DFT results

At the WC level, rhombohedral BaBiBrCa [No. 166] (uniaxial strain ε = -4.5% along [1-100]) shows a hole mass (harmonic mean over directions) of 1.045 m_e.
At the r2SCAN with HSE06 band edges level, Zr_{Tb} in tetragonal O5S2Tb2Ti2 [No. 139] (remark: 4f levels left out) shows a transition level below conduction band (+1/0) of 0.01 eV.
According to DFT (r2SCAN), tetragonal Al4HfNb2 [No. 139] has a shear modulus of 92.6 GPa, a Young's modulus of 227 GPa, a Poisson ratio of 0.23, a density of 6.45 g/cm³, a hydrostatic bulk modulus of 139 GPa and a universal anisotropy index of 0.22.
At the DFT (PBEsol) level, V substituting for Cd in Cd2HgTe3 [C2] (5.56% V) shows a lattice constant a of 7.779 Å, a lattice constant b of 4.454 Å, a lattice constant c of 10.33 Å, a mean distance from the doped site to its 4 nearest neighbours of 2.786 Å and a change in volume per atom of -1.438 %.
According to r2SCAN + spin-orbit coupling, tetragonal La2N6SrTa2 [No. 139] (remark: The undoped crystal's own electrons and holes change the coefficient by 10 μV/K or more up to 10¹⁹ per cm³ at 600 K and up to 10²⁰ at 900 K, and the second set's often at heavier doping and lower temperature too. Those values, of which some even have their sign reversed, hang on the gap, and on giving electrons and holes the same relaxation time. r2SCAN usually makes a gap too narrow. HSE06 gives these bands a gap of 0.84 eV) has a undoped Seebeck coefficient with scattering by density of states (300 K) of -486 μV/K, a undoped Seebeck coefficient with scattering by density of states (600 K) of -188 μV/K and a undoped Seebeck coefficient with scattering by density of states (900 K) of -123 μV/K.
At the DFT (r2SCAN) level, tetragonal Ba2F2Fe2OSe2 [No. 139] shows a volume of 19.1 Å³/atom. Measurements on Ba2F2Fe2OSe2 (I4/mmm) find a volume of 19.08 Å³/atom (293 K, diffraction).
According to DFT (r2SCAN), Ca2MnN3 [P-1] has a highest phonon frequency of 870 cm-1, a mean phonon frequency of 357 cm-1, a Debye temperature of the mean phonon frequency of 684 K, a widest phonon gap of 89 cm-1, a zero point energy of 66.3 meV/atom and an isochoric specific heat at 298 K of 0.649 J/(g K).
At the DFT (r2SCAN) level, trigonal Ag3RbTe2 [No. 164] shows a hole mass (harmonic mean over directions) of 0.529 m_e.
According to r2SCAN + spin-orbit coupling, monoclinic Ga2InSb3 [No. 9] (remark: The undoped crystal's own electrons and holes change the coefficient by 10 μV/K or more up to 10¹⁸ per cm³ at 300 K, up to 10¹⁹ at 600 K and up to 10¹⁹ at 900 K, and the second set's often at heavier doping and lower temperature too. Those values, of which some even have their sign reversed, hang on the gap, and on giving electrons and holes the same relaxation time. r2SCAN usually makes a gap too narrow. HSE06 gives these bands a gap of 0.40 eV) has a undoped Seebeck coefficient (300 K) of -160 μV/K, a undoped Seebeck coefficient (600 K) of -114 μV/K and a undoped Seebeck coefficient (900 K) of -142 μV/K.
According to DFT (PBEsol), orthorhombic AgS3Ta [No. 63] (remark: without LO-TO splitting) has a highest zone-center phonon frequency of 387 cm-1.
At the DFT (r2SCAN) level, thortveitite-type In2O7Si2 shows a formation energy of -2.51 eV/atom.
According to r2SCAN+rVV10, Ba2NdPaAs4 [P2/m] has a mean electron effective mass of 0.36 m_e.
According to r2SCAN+U, ε-Fe2O3 (600 K) has a lattice thermal conductivity within one 100 nm grain (a) of 2.5 W/(m K), a lattice thermal conductivity within one 100 nm grain (b) of 2.0 W/(m K) and a lattice thermal conductivity within one 100 nm grain (c) of 1.8 W/(m K).
According to r2SCAN+D3(BJ), an isolated sheet of GaInSSe2 (two monolayers stacked with a 180° twist, selenium above gallium) has a binding energy of the two layers of 0.271 J/m².
At the DFT (r2SCAN) level, tetragonal ordered Mg0.4Zn0.6Se0.2S0.8 [No. 119] (300 K) shows a lattice thermal conductivity (a) of 16 W/(m K), a lattice thermal conductivity (b) of 16 W/(m K) and a lattice thermal conductivity (c) of 8.6 W/(m K).
At the DFT (r2SCAN) level, full-Heusler LuNi2Sn shows a mean Bader charge (Lu) of 1.50 e, a mean Bader charge (Ni) of -0.65 e and a mean Bader charge (Sn) of -0.21 e.
At the DFT (r2SCAN) level, hexagonal Ag2F6Hf [No. 189] (300 K) shows a frequency below which heat is carried in 100 nm grains (50%) of 81 cm-1 and a frequency below which heat is carried in 100 nm grains (90%) of 249 cm-1.
According to r2SCAN+rVV10, Sr2Ag2BiAs [P-6m2] has an absorption of a small sphere in water (400 to 700 nm) of 9.6 μm²/μm³ and an absorption of a small sphere in water (700 to 1350 nm) of 1.8 μm²/μm³.
According to r2SCAN+U, monoclinic F5NiSc [No. 15] has an elastic constant (C44) of 40.2 GPa, an elastic constant (C55) of 73.6 GPa, an elastic constant (C66) of 25.4 GPa, an elastic constant (C15) of 72.4 GPa, an elastic constant (C25) of -27.2 GPa and an elastic constant (C35) of -16.7 GPa.
According to hybrid DFT (HSE06), tetragonal CrMg6NiO8 [No. 123] has a calculated band gap of 2.61 eV.
According to B3LYP+SOC, hexagonal Al2BaO4 [No. 182] (uniaxial strain ε = +0.75% along [1-100]) (remark: without LO-TO splitting) has a highest zone-center phonon frequency of 958 cm-1.
According to PET-OMat-S (machine-learned potential), hexagonal N2Sc3Y [No. 194] (pressure: 2 GPa) has a volume of 16.6 Å³/atom.
According to r2SCAN+rVV10, cubic CdMo3 [No. 223] has a volume of 16.2 Å³/atom.
At the DFT (r2SCAN) level, Cs2NiBr5 [P4/mmm] (remark: doubtful) shows a hole mass (harmonic mean over directions) of 1.240 m_e.